Zinc (Zn)
Ionization potential: 9.39 eV

Neon (Ne)
Ionization potential: 21.56 eV

Chromium (Cr)
Ionization potential: 6.77 eV

Silver (Ag)
Ionization potential: 7.58 eV

Thulium (Tm)
Ionization potential: 6.18 eV

Nitrogen (N)
Ionization potential: 14.53 eV